Computed values

We ran r2SCAN+rVV10 with HSE06 band edges on Fm-3m LaSe(100) on Fm-3m BaS(100) (remark: this method failed a lab check: a barrier's change between two metals on one substrate) and found that its n-type Schottky barrier height is 0.139 eV and its p-type Schottky barrier height is 2.93 eV.

When α-Fe2O3 [R-3c, rhombohedral] is calculated with r2SCAN+U+rVV10, the maximum local magnetic moment is 3.88 μB, the Js is 0.00 T and the E(lowest non-FM order) − E(FM) is -260 meV per magnetic atom. Experimentally, Fe2O3 (R-3c) has an ordered moment of 5 μB (α, corundum, for Fe) and a saturation magnetisation of 0.00276 T (hematite (α), weak parasitic ferromagnetism, approximate).

We ran HSE03 on intermetallic Ti5Pt3 [Cmmm, orthorhombic] and found that its atomic volume is 15.7 Å³ per atom.

We ran r2SCAN+rVV10 on orthorhombic Pd3S(001) on half-Heusler LiAlGe(110) (remark: this method failed a lab check: work of separation) and found that its work of separation W_sep is 2.34 J/m^2.

We ran DFT (r2SCAN) on intermetallic PdAuGa2 [C2/m, monoclinic] and found that its Ga quadrupolar coupling magnitude is 21.7 MHz and its highest nuclear quadrupole resonance frequency of gallium is 10.9 MHz.

We ran DFT (r2SCAN) on a (10-1)-oriented surface of alpha-Sr2Cu(BO3)2 (terminated by O (out of BO), with Sr, B (out of BO) and O beneath) and found that its outward displacement of the outermost O atoms relative to the slab centre is -0.69 angstrom.

We ran DFT (r2SCAN) on Y2(CN2)3 [R-3c, rhombohedral] and found that its E_f is -0.93 eV/atom.

When intermetallic TiPd12Al3 [P4/mmm, tetragonal] is calculated with DFT (r2SCAN), the reflectivity (450 nm) is 59 %, the reflectivity (550 nm) is 66 %, the reflectivity (633 nm) is 65 % and the reflectivity (650 nm) is 64 %.

We ran r2SCAN + spin-orbit coupling on holes in Sc2S3 [C2/m] and found that its peak relaxation-time-normalized power factor at 300 K is 8.1 ×10¹⁰ W/(m K² s), its peak relaxation-time-normalized power factor at 600 K is 26 ×10¹⁰ W/(m K² s) and its peak relaxation-time-normalized power factor at 900 K is 47 ×10¹⁰ W/(m K² s).

We ran r2SCAN+rVV10 on BiZnO2F [P4mm, tetragonal] (T/K = 300) and found that its lattice thermal conductivity (kL) is 4.5 W/mK, its monoisotopic lattice thermal conductivity is 4.5 W/mK, its lattice contribution to the thermal conductivity with 100 nm grains is 3.2 W/mK, its thermal diffusivity α (lattice only) is 1.8 mm²/s, its constant-volume heat capacity is 2.46 MJ/(m³ K) and its heat-capacity-weighted relative anharmonic linewidth (% of phonon frequency) is 4.7.

When zirconium sulfide (Zr5S2) [C2/c, monoclinic] is calculated with DFT (r2SCAN), the atomic volume is 19.6 Å³ per atom.

We ran Stillinger-Weber (force field) on Zn3Hg3Se5Te [P3m1, trigonal] and found that its bulk modulus B is 59 GPa.

When intermetallic Ni2RhBi4 [C2/m, monoclinic] is calculated with DFT (r2SCAN), the atomic volume is 22.2 Å³ per atom.

When TiNb2V2B6 [Cmmm] is calculated with DFT (r2SCAN), the elastic tensor component C11 is 605 GPa, the elastic tensor component C12 is 109 GPa, the elastic tensor component C13 is 135 GPa, the elastic tensor component C22 is 584 GPa, the elastic tensor component C23 is 139 GPa and the elastic tensor component C33 is 498 GPa.

When the SnF4 bilayer is calculated with r2SCAN+rVV10, the ideal work of separation is 0.519 J/m^2, the shear stiffness Ks is 59.6 GPa/nm and the vertical distance between the layers' facing surface atoms is 0.051 angstrom.

When scandium iridium germanide (ScIrGe) [P-62m, hexagonal] is calculated with DFT (r2SCAN), the electronic density of states N(EF) with SO coupling is 0.29 per eV per atom.

We ran DFT (r2SCAN) on VMo2Si2 [P4/mbm] and found that its shear modulus is 115 GPa and its elastic modulus (E) is 292 GPa.

When calcio-olivine (Ca2SiO4) is calculated with DFT (r2SCAN), the elastic tensor component C11 is 130 GPa, the elastic tensor component C12 is 68.6 GPa, the elastic tensor component C13 is 68.2 GPa, the elastic tensor component C22 is 162 GPa, the elastic tensor component C23 is 71.5 GPa and the elastic tensor component C33 is 192 GPa.

We ran DFT (r2SCAN) on intermetallic TiPdPt6 [P4/mmm, tetragonal] and found that its real part of the dielectric function at 633 nm is -15 and its optical dielectric constant (imaginary part, 633 nm) is 47.

We ran r2SCAN+rVV10 on a (110)-oriented surface of stannite Cu2HgSiTe4 (HgSiTe2-terminated, with Te beneath, from the bulk band edges) and found that its conduction band minimum below the vacuum level is 4.67 eV.

When Cu3Fe2(SeO3)6 [P21/c] is calculated with r2SCAN+U, the atomic volume is 13.4 Å³ per atom. In experiments on it, the volume is 13.24 Å³/atom (293 K, diffraction).

When Pd(111) on a WO3(010) substrate is calculated with r2SCAN+rVV10 with HSE06 band edges, the n-type Schottky barrier height is 0.13 eV.

When a (10-14)-oriented surface of lanthanum protactinium carbide (LaPaC2) [R-3m, rhombohedral] is calculated with RPBE, the nitrogen adsorption energy calculated with the RPBE functional is -1.15 eV.

We ran r2SCAN+rVV10 on orthorhombic Ca3SiO(110) on cubic Ge(111), lattice match 3 and found that its work of separation W_sep is 1.56 J/m^2 and its shortest nearest-neighbor distance across the interface is 2.41 angstrom.